CoGaAlO₄ (P4₁, No. 76) (calculated at 600 K) was studied in r2SCAN+U, where its 100 × F_cubic/F_harmonic at classical thermal displacements equals 20, its percentage share of four-phonon interactions in the scattering of heat-conducting phonons equals 5 and its percentage of lattice thermal conductivity from wave-like tunnelling equals 7.
Within r2SCAN+U, RbNb₃VCl₁₁ (Pnma, No. 62) is found to have an electron DOS effective mass of 8.2 m₀, an effective density of states in the conduction band at 300 K of 5.9e+20 per cm³, an energy of the next same-spin conduction band above the lowest conduction band of 0.00 eV, a hole eff. mass of 41 m₀, a hole density-of-states effective mass of 8.4 m₀ and an effective density of states in the valence band at 300 K of 6.1e+20 per cm³.
YFe₄Ga (F4̄3m, No. 216) was studied in DFT-r2SCAN, where its yttrium 4d occupation number per atom equals 2.5, its occupied Y 4d band center relative to the Fermi level equals -2.48 eV, its iron 3d occupation number per atom equals 6.7, its occupied Fe 3d band center relative to the Fermi level equals -2.48 eV, its gallium 4s occupation number per atom equals 1.3 and its occupied Ga 4s band center relative to the Fermi level equals -6.78 eV.
CsMgVBr₆ (C2, No. 5) was studied in r2SCAN+U+rVV10, where its average Bader volume of Cs equals 39.4 Å3, its average Bader volume of Mg equals 5.8 Å3, its average Bader volume of V equals 10.3 Å3 and its average Bader volume of Br equals 38.0 Å3.
MgZrCoPt (F4̄3m, No. 216) was studied in DFT-r2SCAN, where its largest spin magnetic moment in an atom-centered sphere equals 1.61 Bohr magnetons.
Within r2SCAN+rVV10, CsSmSiS₄ (P2₁2₁2₁, No. 19) (calculated at 300 K) is found to have a phononic part of the thermal conductivity for heat flow along the crystallographic a axis of 0.92 W/(m K), a lattice thermal conductivity κl in the b direction of 1.6 W/(m K) and a c-axis lattice thermal conductivity of 0.54 W/(m K).
Within DFT-r2SCAN, Ti₃ZnB₄ (Pmmm, No. 47) is found to have a room-temperature resistivity of 17.0 μΩ-cm.
Within a dielectric-dependent hybrid+SOC, LaScO3/SrHfO3 on KTaO3(001) (remark: this method failed a lab check: barrier for electrons) is found to have a conduction-band edge of SrHfO₃ above that of LaScO₃ of -0.376 eV.
Within PET-OMAD-S (machine-learned potential), Nb₄MgC₂As (P6̄m2, No. 187) is found to have a lowest Γ-point phonon frequency excluding acoustic modes (imaginary reported as negative) of 82.37 cm-1.
Within DFT-PBEsol, V₂Rh₃ (Immm, No. 71) (4 GPa) is found to have a theoretical energy band gap of 0.00 eV.
indium(II) sulfide (I4/mmm, No. 139) (1.5 GPa) was studied in DFT-PBEsol, where its cell volume per atom equals 21.2 Å³ per atom. In experiments on InS (Pnnm) at ambient pressure, the volume is 23.29 Å³/atom (diffraction).
Within DFT-r2SCAN, crystalline Mo₃Ir in contact with a-Al₂O₃, interfacial oxygen 7 nm⁻² (remark: a learned potential made the glass) is found to have a vacuum WF of the gate electrode with the dielectric removed of 5.402 eV and an unrelaxed work of separation of 1.808 J/m2.